## α-BeSO₄
PBEsol results
lowest zone-center optical phonon frequency (negative if imaginary): 170.2 cm^-1
mean linear expansion coefficient α at 300 K: 14.42 ppm/K
α_⊥c(300 K): 24.03 ppm/K
linear expansion coefficient α_∥c at 300 K: -4.782 ppm/K
mean Gruneisen parameter ⟨γ⟩ (300 K): 0.631
C_p at 300 K: 86.52 J/(mol K)
experimental value: heat capacity = 85.8 J/(mol K) (α, tetragonal)

## ordered Zn₀.₇₅Cd₀.₂₅Te (space group P4̄3m, no. 215)
PBEsol results
mean linear expansion coefficient α at 300 K: 7.566 ppm/K
mean Gruneisen parameter ⟨γ⟩ (300 K): 0.812
C_p at 300 K: 48.50 J/(mol K)
S_298.15: 85.06 J/(mol K)

## Th3Ni3Sb4 (space group I-43d), element: Sb
r2SCAN, harmonic, at constant volume results
harmonic heat capacity C_V at 298 K (r2SCAN): 241 J/(mol K)

## NaCl-type SrS, at 2 GPa
PBEsol results
mean linear expansion coefficient α at 300 K: 11.20 ppm/K
mean Gruneisen parameter ⟨γ⟩ (300 K): 1.372
C_p at 300 K: 47.64 J/(mol K)
S_298.15: 65.60 J/(mol K)
experimental value: SrS (Fm-3m) at ambient pressure: heat capacity = 11.64 cal/(mol K) (293 K); SrS (cubic, Fm-3m) at ambient pressure: standard entropy = 68.2 J/(mol K) (298 K); SrS (rock salt, Fm-3m) at ambient pressure: linear thermal expansion coefficient = 14 10⁻⁶/K (298 K)

## anatase (TiO₂)
PBEsol results
lowest zone-center optical phonon frequency (negative if imaginary): 139.7 cm^-1
mean linear expansion coefficient α at 300 K: 5.078 ppm/K
mean Gruneisen parameter ⟨γ⟩ (300 K): 1.002
C_p at 300 K: 56.22 J/(mol K)
S_298.15: 51.90 J/(mol K)
experimental value: linear thermal expansion coefficient = 5.78 10⁻⁶/K (298.15 K, synchrotron powder X-ray diffraction), heat capacity = 55.3 J/(mol K) (anatase, 298.15 K), standard entropy = 49.92 J/(mol K) (anatase, 298 K); TiO2 (rutile, P42/mnm): Grüneisen parameter = 1.28

## ordered Si₀.₁₂₅Ge₀.₈₇₅ (space group P4̄3m, no. 215)
PBE results
mean linear expansion coefficient α at 300 K: 6.691 ppm/K
mean Gruneisen parameter ⟨γ⟩ (300 K): 0.781
C_p at 300 K: 22.99 J/(mol K)
S_298.15: 31.18 J/(mol K)

## ErPO₄ (space group Cmcm, no. 63)
PBEsol, harmonic, at constant volume results
PBEsol harmonic phonon heat capacity C_V at 298 K: 100.8 J/(mol K)

## La3MgBi5 (space group P63/mcm)
PBEsol, quasi-harmonic to first order, at constant pressure, with the electrons' part, if any results
constant-pressure heat capacity at 300 K calculated with PBEsol: 232.2 J/(mol K)